Computed values

Within r²SCAN, Mn<sub>2</sub>LaCAs (Cmcm) is found to have a largest atomic magnetic moment of 3.04 μB, a magnetic polarization J of 0.00 T, a magnitude of the spin polarization at the Fermi level of 0.0 % and a ferromagnetic stabilization energy relative to the lowest competing magnetic order of -370 meV per magnetic atom. Bi<sub>3</sub>ULa<sub>2</sub> (C2/m) was studied in PBE, where its density ρ equals 8.94 g/cm3, its ΔE vs. competing phases equals 67 meV atom⁻¹, its crystal binding energy relative to isolated atoms equals 4.38 eV/atom and its total DOS at the Fermi energy equals 0.64 per eV per atom. Within PBE, Cr<sub>3</sub>KSe<sub>3</sub>S<sub>2</sub> (P2<sub>1</sub>/m) is found to have a density ρ of 4.39 g/cm3 and a crystal binding energy relative to isolated atoms of 3.79 eV/atom. Within HSE06, OsAsP (Pmn2<sub>1</sub>) is found to have a theoretical E<sub>gap</sub> of 1.4 eV. Within PBEsol, K2S (Fm-3m) (at 8 GPa) is found to have a mean atomic volume of 26 Å3/atom. Experiment gives K2S (Fm-3m) at ambient pressure a volume of 33.65 Å³/atom (diffraction). Ag<sub>4</sub>Cs<sub>3</sub>C<sub>16</sub>F<sub>7</sub> (Pm) was studied in r²SCAN+rVV10, where its heat of formation equals -0.9 eV/atom. TaKO<sub>3</sub> (Pm-3m) (+0.8% (111) biaxial strain) was studied in r²SCAN (remark: without LO-TO splitting), where its ω<sub>max</sub>(Γ) equals 526 cm-1. Measurements on unstrained TaKO3 (Pm-3m) find a highest zone-centre phonon of 543 cm⁻¹ (powder, 300 K, infrared reflectivity). Within LDA, ZnHgS<sub>2</sub> (P3m1) (at p = 3 GPa) is found to have a directionally averaged hole effective mass (harmonic mean) of 0.175 m₀.